Experimentally, Ti3O5 (C2/m) has a standard entropy of 129.4 J/(mol K) (298 K). Within r2SCAN+U, titanium oxide (Ti3O5) (C2/m) is found to have a vibrational entropy (50 K) of 4.0 J/(mol K), a vibrational entropy (100 K) of 21.6 J/(mol K), a vibrational entropy (200 K) of 77.6 J/(mol K), a vibrational entropy (298 K) of 130.4 J/(mol K), a vibrational entropy (600 K) of 249.6 J/(mol K) and a vibrational entropy (1000 K) of 346.4 J/(mol K).
La2MnCuAs2O2 (P-4m2) was studied in DFT-r2SCAN, where its vibrational entropy (50 K) equals 30.4 J/(mol K), its vibrational entropy (100 K) equals 88.8 J/(mol K), its vibrational entropy (200 K) equals 188.0 J/(mol K), its vibrational entropy (298 K) equals 257.6 J/(mol K), its vibrational entropy (600 K) equals 389.6 J/(mol K) and its vibrational entropy (1000 K) equals 490.4 J/(mol K).
Within DFT-r2SCAN, gallium aluminum arsenide (GaAl2As3) (Cc) is found to have a vibrational entropy (50 K) of 15.6 J/(mol K), a vibrational entropy (100 K) of 52.2 J/(mol K), a vibrational entropy (200 K) of 120.0 J/(mol K), a vibrational entropy (298 K) of 171.0 J/(mol K), a vibrational entropy (600 K) of 269.4 J/(mol K) and a vibrational entropy (1000 K) of 344.4 J/(mol K).
Experiment gives BaZrO3 (cubic perovskite, Pm-3m) a standard entropy of 124.7 J/(mol K) (powder, 298 K, low-temperature heat capacity calorimetry). Within DFT-r2SCAN, barium zirconium oxide (BaZrO3) (R-3c) is found to have a vibrational entropy (50 K) of 11.5 J/(mol K), a vibrational entropy (100 K) of 38.5 J/(mol K), a vibrational entropy (200 K) of 89.0 J/(mol K), a vibrational entropy (298 K) of 128.0 J/(mol K), a vibrational entropy (600 K) of 206.5 J/(mol K) and a vibrational entropy (1000 K) of 268.0 J/(mol K).
In the lab, LiClO4·3H2O (P63mc) shows a standard entropy of 60.9 cal/(mol K) for LiClO4(H2O)3 (298 K). Within r2SCAN+rVV10, LiClO4·3H2O (P63mc) is found to have a vibrational entropy (50 K) of 20 J/(mol K), a vibrational entropy (100 K) of 63 J/(mol K), a vibrational entropy (200 K) of 150 J/(mol K), a vibrational entropy (298 K) of 225 J/(mol K), a vibrational entropy (600 K) of 396 J/(mol K) and a vibrational entropy (1000 K) of 546 J/(mol K).
Experiment gives Ru (P63/mmc) a standard entropy of 28.9 J/(mol K) (hcp, 298 K). hexagonal close-packed Ru was studied in DFT-r2SCAN, where its vibrational entropy (50 K) equals 1.0 J/(mol K), its vibrational entropy (100 K) equals 6.6 J/(mol K), its vibrational entropy (200 K) equals 18.8 J/(mol K), its vibrational entropy (298 K) equals 27.6 J/(mol K), its vibrational entropy (600 K) equals 44.3 J/(mol K) and its vibrational entropy (1000 K) equals 56.9 J/(mol K).
intermetallic Ni2AuSn4 (R-3m) was studied in DFT-r2SCAN, where its vibrational entropy (50 K) equals 37.1 J/(mol K), its vibrational entropy (100 K) equals 107.8 J/(mol K), its vibrational entropy (200 K) equals 210.0 J/(mol K), its vibrational entropy (298 K) equals 276.5 J/(mol K), its vibrational entropy (600 K) equals 396.2 J/(mol K) and its vibrational entropy (1000 K) equals 484.4 J/(mol K).
When MnO (Fm-3m) is measured, the standard entropy is 59.71 J/(mol K) (298.15 K). wurtzite MnO (P63mc) was studied in r2SCAN+U, where its vibrational entropy (50 K) equals 4.8 J/(mol K), its vibrational entropy (100 K) equals 14.4 J/(mol K), its vibrational entropy (200 K) equals 32.6 J/(mol K), its vibrational entropy (298 K) equals 47.6 J/(mol K), its vibrational entropy (600 K) equals 79.0 J/(mol K) and its vibrational entropy (1000 K) equals 103.6 J/(mol K).
lithium lanthanum niobium oxide (LiLa2NbO6) (P21/c) was studied in DFT-r2SCAN, where its vibrational entropy (50 K) equals 19 J/(mol K), its vibrational entropy (100 K) equals 61 J/(mol K), its vibrational entropy (200 K) equals 150 J/(mol K), its vibrational entropy (298 K) equals 223 J/(mol K), its vibrational entropy (600 K) equals 378 J/(mol K) and its vibrational entropy (1000 K) equals 501 J/(mol K).
BaVN2 (Cmce) was studied in DFT-r2SCAN, where its vibrational entropy (50 K) equals 10.0 J/(mol K), its vibrational entropy (100 K) equals 30.4 J/(mol K), its vibrational entropy (200 K) equals 66.0 J/(mol K), its vibrational entropy (298 K) equals 94.4 J/(mol K), its vibrational entropy (600 K) equals 154.4 J/(mol K) and its vibrational entropy (1000 K) equals 203.2 J/(mol K).
Within DFT-r2SCAN, La2O2(CO3) (C2/c) is found to have a vibrational entropy (50 K) of 12.8 J/(mol K), a vibrational entropy (100 K) of 48.0 J/(mol K), a vibrational entropy (200 K) of 115.2 J/(mol K), a vibrational entropy (298 K) of 168.0 J/(mol K), a vibrational entropy (600 K) of 280.8 J/(mol K) and a vibrational entropy (1000 K) of 374.4 J/(mol K).
Within r2SCAN+rVV10, vanadium tungsten selenide (V3WSe8) (Cm) is found to have a vibrational entropy (50 K) of 32 J/(mol K), a vibrational entropy (100 K) of 113 J/(mol K), a vibrational entropy (200 K) of 262 J/(mol K), a vibrational entropy (298 K) of 367 J/(mol K), a vibrational entropy (600 K) of 568 J/(mol K) and a vibrational entropy (1000 K) of 719 J/(mol K).